Simulation summary

Q: What does LDA give for YAg (Pm-3m)?
A: The mean linear thermal expansion coefficient at 300 K is 12.35 10⁻⁶/K, the mean Grüneisen parameter at 300 K is 1.639, the heat capacity at constant pressure at 300 K is 50.76 J/(mol K) and the entropy at 298.15 K is 93.74 J/(mol K).

In the lab, RbCl (Fm-3m) shows a linear thermal expansion coefficient of 36.1 10⁻⁶/K (300 K), a Grüneisen parameter of 1.606 (rock salt, 295 K), a heat capacity of 51.2 J/(mol K) (298 K) and a standard entropy of 95.9 J/(mol K) (B1, 298.15 K).
Task: estimate the PBEsol result for rock salt RbCl (Fm-3m).
Answer: mean linear thermal expansion coefficient at 300 K 37.63 10⁻⁶/K, mean Grüneisen parameter at 300 K 1.623, heat capacity at constant pressure at 300 K 51.68 J/(mol K) and entropy at 298.15 K 95.18 J/(mol K)

Task: estimate the PBEsol result for HfTiNi2Sn2 (P-4m2).
Answer: mean linear thermal expansion coefficient at 300 K 8.256 10⁻⁶/K, mean Grüneisen parameter at 300 K 1.565, heat capacity at constant pressure at 300 K 141.54 J/(mol K) and entropy at 298.15 K 186.12 J/(mol K)

When MgTe (phase not stated) is measured, the standard entropy is 74.5 J/(mol K) (298 K).
Task: estimate the PBEsol result for MgTe (Fm-3m).
Answer: mean linear thermal expansion coefficient at 300 K 18.61 10⁻⁶/K, mean Grüneisen parameter at 300 K 1.819, heat capacity at constant pressure at 300 K 49.42 J/(mol K) and entropy at 298.15 K 79.36 J/(mol K)

Q: What does PET-OMAD-S (machine-learned potential) give for CdHgS2 (P-4m2)?
A: The mean linear thermal expansion coefficient at 300 K is 3.488 10⁻⁶/K, the mean Grüneisen parameter at 300 K is 0.401, the heat capacity at constant pressure at 300 K is 93.48 J/(mol K) and the entropy at 298.15 K is 161.28 J/(mol K).

As measured, BaSe (Fm-3m) has a standard entropy of 89.6 J/(mol K) (298 K).
Q: What does PBEsol give for NaCl-type BaSe?
A: The mean linear thermal expansion coefficient at 300 K is 13.93 10⁻⁶/K, the mean Grüneisen parameter at 300 K is 1.459, the heat capacity at constant pressure at 300 K is 49.84 J/(mol K) and the entropy at 298.15 K is 91.42 J/(mol K).

Q: What does PBEsol give for In4P3N (P-43m)?
A: The mean linear thermal expansion coefficient at 300 K is 4.297 10⁻⁶/K, the mean Grüneisen parameter at 300 K is 0.613, the heat capacity at constant pressure at 300 K is 177.76 J/(mol K) and the entropy at 298.15 K is 246.72 J/(mol K).

In the lab, CoAl (cubic, Pm-3m) at ambient pressure shows a standard entropy of 54.4 J/(mol K) (298 K).
Q: What does PBE give for B2 CoAl (Pm-3m) (at 12 GPa)?
A: The mean linear thermal expansion coefficient at 300 K is 7.432 10⁻⁶/K, the mean Grüneisen parameter at 300 K is 1.588, the heat capacity at constant pressure at 300 K is 42.92 J/(mol K) and the entropy at 298.15 K is 39.68 J/(mol K).

Experiment gives Al (Fm-3m) at ambient pressure a linear thermal expansion coefficient of 25 10⁻⁶/K, a heat capacity of 24.3 J/(mol K) (300 K) and a standard entropy of 6.769 cal/(mol K) (298.1 K, low-temperature calorimetry). Experiment gives Al (fcc, Fm-3m) at ambient pressure a Grüneisen parameter of 2.16 (298 K).
Q: What does PET-OMAD-S (machine-learned potential) give for α-Al (at 12 GPa)?
A: The mean linear thermal expansion coefficient at 300 K is 11.59 10⁻⁶/K, the mean Grüneisen parameter at 300 K is 1.727, the heat capacity at constant pressure at 300 K is 22.04 J/(mol K) and the entropy at 298.15 K is 21.57 J/(mol K).

Task: estimate the PET-OMAD-S (machine-learned potential) result for IrRh3Al4 (Im-3m).
Answer: mean linear thermal expansion coefficient at 300 K 9.120 10⁻⁶/K, mean Grüneisen parameter at 300 K 1.945, heat capacity at constant pressure at 300 K 181.28 J/(mol K) and entropy at 298.15 K 206.24 J/(mol K)

Measurements on Au (Fm-3m) find a linear thermal expansion coefficient of 14.4 10⁻⁶/K (fcc, 293 to 373 K), a Grüneisen parameter of 3.17 (298 K, heat capacity taken from Debye model, expansion and bulk modulus), a heat capacity of 25 J/(mol K) (293 K) and a standard entropy of 11.32 cal/(mol K) (298.16 K, calorimetry).
Q: What does PBE give for Au (Fm-3m)?
A: The mean linear thermal expansion coefficient at 300 K is 18.57 10⁻⁶/K, the mean Grüneisen parameter at 300 K is 3.406, the heat capacity at constant pressure at 300 K is 26.20 J/(mol K) and the entropy at 298.15 K is 51.00 J/(mol K).

Q: What does PBEsol give for LaZn (Pm-3m)?
A: The mean linear thermal expansion coefficient at 300 K is 11.43 10⁻⁶/K, the mean Grüneisen parameter at 300 K is 1.096, the heat capacity at constant pressure at 300 K is 50.96 J/(mol K) and the entropy at 298.15 K is 95.94 J/(mol K).

When CdGa2S4 (I-4) is measured, the heat capacity is 162 J/(mol K) (300 K) and the standard entropy is 226.1 J/(mol K) (298 K, heat capacity integration).
Task: estimate the PBEsol result for defect chalcopyrite CdGa2S4.
Answer: mean linear thermal expansion coefficient at 300 K 7.892 10⁻⁶/K, mean Grüneisen parameter at 300 K 0.579, heat capacity at constant pressure at 300 K 157.85 J/(mol K) and entropy at 298.15 K 213.43 J/(mol K)

Task: estimate the PET-OMAD-S (machine-learned potential) result for RbK3F4 (Pm-3m).
Answer: mean linear thermal expansion coefficient at 300 K 33.64 10⁻⁶/K, mean Grüneisen parameter at 300 K 1.592, heat capacity at constant pressure at 300 K 199.76 J/(mol K) and entropy at 298.15 K 290.72 J/(mol K)

Task: estimate the PET-OMAD-S (machine-learned potential) result for B2 ScAg (Pm-3m).
Answer: mean linear thermal expansion coefficient at 300 K 15.50 10⁻⁶/K, mean Grüneisen parameter at 300 K 1.925, heat capacity at constant pressure at 300 K 49.32 J/(mol K) and entropy at 298.15 K 80.18 J/(mol K)

Measurements on ZnTe (F-43m) at ambient pressure find a linear thermal expansion coefficient of 8.33 10⁻⁶/K (298 K). Measurements on ZnTe (sphalerite, F-43m) at ambient pressure find a heat capacity of 51 J/(mol K) (298 K). Measurements on ZnTe (zincblende, F-43m) at ambient pressure find a Grüneisen parameter of 0.07 (low-temperature limit, from thermal expansion) and a standard entropy of 18.68 cal/(mol K) (298 K).
Task: estimate the PET-OMAD-S (machine-learned potential) result for ZnTe (F-43m) (at 1.5 GPa).
Answer: mean linear thermal expansion coefficient at 300 K 6.484 10⁻⁶/K, mean Grüneisen parameter at 300 K 0.743, heat capacity at constant pressure at 300 K 48.08 J/(mol K) and entropy at 298.15 K 80.66 J/(mol K)

Task: estimate the PET-OMAD-S (machine-learned potential) result for BaSrTe2 (P4/mmm).
Answer: mean linear thermal expansion coefficient at 300 K 15.12 10⁻⁶/K, mean Grüneisen parameter at 300 K 1.390, heat capacity at constant pressure at 300 K 100.12 J/(mol K) and entropy at 298.15 K 195.68 J/(mol K)

Experiment gives AlP (F-43m) a linear thermal expansion coefficient of 4.5 10⁻⁶/K (zinc blende), a heat capacity of 42.2 J/(mol K) (zincblende) and a standard entropy of 47.3 J/(mol K) (zincblende, 298.15 K).
Q: What does PET-OMAD-S (machine-learned potential) give for zinc blende AlP (F-43m)?
A: The mean linear thermal expansion coefficient at 300 K is 2.756 10⁻⁶/K, the mean Grüneisen parameter at 300 K is 0.408, the heat capacity at constant pressure at 300 K is 41.48 J/(mol K) and the entropy at 298.15 K is 43.20 J/(mol K).

Q: What does PET-OMAD-S (machine-learned potential) give for LuTiH4 (P4/mmm)?
A: The mean linear thermal expansion coefficient at 300 K is 6.995 10⁻⁶/K, the mean Grüneisen parameter at 300 K is 1.111, the heat capacity at constant pressure at 300 K is 59.868 J/(mol K) and the entropy at 298.15 K is 68.46 J/(mol K).

Q: What does PBEsol give for PtAu (P4/mmm)?
A: The mean linear thermal expansion coefficient at 300 K is 10.58 10⁻⁶/K, the mean Grüneisen parameter at 300 K is 2.781, the heat capacity at constant pressure at 300 K is 51.16 J/(mol K) and the entropy at 298.15 K is 87.42 J/(mol K).

When CuAlO2 (R-3m) is measured, the linear thermal expansion coefficient is 11 10⁻⁶/K (delafossite, along a) and the standard entropy is 67 J/(mol K) (298 K).
Task: estimate the PET-OMAD-S (machine-learned potential) result for delafossite CuAlO2 (R-3m).
Answer: mean linear thermal expansion coefficient at 300 K 6.534 10⁻⁶/K, mean Grüneisen parameter at 300 K 1.126, heat capacity at constant pressure at 300 K 71.92 J/(mol K) and entropy at 298.15 K 67.88 J/(mol K)

When MgAg (Pm-3m) is measured, the linear thermal expansion coefficient is 21 10⁻⁶/K (293 K) and the heat capacity is 48.8 J/(mol K) (290 to 373 K, mean over 17-100 C).
Q: What does PBEsol give for B2 MgAg (Pm-3m)?
A: The mean linear thermal expansion coefficient at 300 K is 20.64 10⁻⁶/K, the mean Grüneisen parameter at 300 K is 2.019, the heat capacity at constant pressure at 300 K is 49.44 J/(mol K) and the entropy at 298.15 K is 75.76 J/(mol K).

Experimentally, Nb (Im-3m) has a linear thermal expansion coefficient of 7.31 10⁻⁶/K (bcc, 291 to 573 K), a Grüneisen parameter of 1.59 (298 K, ultrasonic bulk modulus with handbook expansion and heat capacity), a heat capacity of 24.6 J/(mol K) (298.15 K, evaluated compilation) and a standard entropy of 36.4 J/(mol K) (bcc, 298.15 K).
Task: estimate the PBEsol result for bcc Nb.
Answer: mean linear thermal expansion coefficient at 300 K 7.278 10⁻⁶/K, mean Grüneisen parameter at 300 K 1.690, heat capacity at constant pressure at 300 K 25.08 J/(mol K) and entropy at 298.15 K 35.34 J/(mol K)

Task: estimate the PET-OMAD-S (machine-learned potential) result for Ca6As2PI3 (C2/m).
Answer: mean linear thermal expansion coefficient at 300 K 23.36 10⁻⁶/K, mean Grüneisen parameter at 300 K 1.598, heat capacity at constant pressure at 300 K 296.2 J/(mol K) and entropy at 298.15 K 471.4 J/(mol K)